DFT results

When cubic LiRuIn2 (space group No. 225) is calculated with SevenNet-0 (machine-learned potential) (remark: without LO-TO splitting), the highest zone-center phonon is 239 cm-1.
We ran PET-OMat-S (machine-learned potential) on hexagonal VB2 and found that its lowest optical phonon at the zone centre (negative if imaginary) is 457.9 cm⁻¹.
When cubic Laves phase ScIr2 is calculated with r2SCAN, the density is 14.32 g/cm³, the cohesive energy is 6.90 eV/atom and the states at Fermi level is 0.61 per eV per atom.
When 3R-CaSi2 (+2.4% uniaxial strain along [1-100]) is calculated with r2SCAN, the volume is 22.7 Å³/atom. In experiments on unstrained CaSi2 (P-3m1), the volume is 22.25 Å³/atom (diffraction).